compound; space group; system; experimental value; functional; calculated E_g [eV]
Rb2C2O4; Pbam; -; -; HSE06; 4.69
MgCd4Se5; R3m; -2.4% biaxial strain in the (0001) plane; -; HISS; 2.12
Mg3Zn12SnSe16; I-4m2, no. 119; -; -; DD-RSH-CAM with spin-orbit coupling; 1.20
Ce(OH)2Cl; P21/m; -; -; r²SCAN+U; 1.91
Ag2InGaSe4; I-4, no. 82; -; AgGa0.5In0.5Se2 (alloy, I-42d): band gap 1.4 eV (optical transmission edge); DD-r²SCANH with spin-orbit coupling; 1.28
ScHfSnN; P63mc, no. 186; -; -; HSE06; 0.00
CuS2; Pnnm; -; CuS2 (Pa-3): band gap 0 eV (a metal, no gap); HSE06; 0.00
BiAsTeSe2; R3m, no. 160; -; -; HSE06; 0.69
Pb3SeTe2; P-3m1, no. 164; -; -; HSE06; 1.02
Sc2TiWN5H; P1, no. 1; -; -; r2SCAN; 0.00
Zr2IrNi3Si4; P-4m2, no. 115; +0.5% isotropic strain within the (001) plane; -; r2SCAN; 0.00
InSe2; Cmcm, no. 63; -; -; HSE06; 0.00